Within MACE-MPA-0 (machine-learned potential), V2WO8 [Cmm2] (-0.5% biaxial strain in the (001) plane) is found to have a volume of 13 Å³/atom. 2H-CuScO2 [P63/mmc] was studied in r²SCANh, where its volume equals 13 Å³/atom. In experiments on it, the volume is 12.79 Å³/atom (250 K, diffraction).